Computed values

Mg4RuIrSn2 intermetallic in P-6m2, No. 187 by DFT-r2SCAN → plasma frequency 4.50 eV, rms Fermi velocity 4.95 ×10⁵ m/s, resistivity times mean free path 14.0 ×10⁻¹⁶ Ω m², lowest plasma frequency 2.97 eV, highest plasma frequency 5.10 eV, resistivity times mean free path along best axis 12.7 ×10⁻¹⁶ Ω m²
Cu2GaBS4 in I-4, No. 82, T = 600 K by DFT-r2SCAN → lattice thermal conductivity (a) 3.1 W/(m K), lattice thermal conductivity (b) 3.1 W/(m K), lattice thermal conductivity (c) 3.3 W/(m K)
magnesium nickel oxide Mg4NiO5 in Fdd2, No. 43 by r2SCAN+U → formation energy -2.62 eV/atom
TiV4W intermetallic in F-43m, No. 216 by DFT-r2SCAN → nearest neighbours (V–V) 2.47 Å, nearest neighbours (Ti–V) 2.90 Å, nearest neighbours (V–W) 2.90 Å
tantalum telluride TaTe4 in P4/ncc, No. 130 by r2SCAN+rVV10 → mean Bader charge (Ta) 1.29 e, mean Bader charge (Te) -0.32 e
barium calcium bismuth sulfide Ba2Ca2Bi2S in I4/mmm, No. 139 by r2SCAN and r2SCAN+rVV10 → highest polar longitudinal frequency 389 cm-1
CuBS2 in I-42d, No. 122, +1.6% biaxial strain in (100), no Poisson relaxation by mTASK → calculated smallest direct gap 2.543 eV; vs experiment: unstrained CuBS2 (I-42d): band gap 3.61 eV (powder, UV-Vis diffuse reflectance)
β-AlIn0.5Ga0.5O3/β-Al0.25Ga1.75O3 on β-Ga2O3(010) by a dielectric-dependent hybrid + SOC → electron barrier from the first layer into the second 0.192 eV, calculated first layer's gap 5.138 eV, calculated second layer's gap 5.240 eV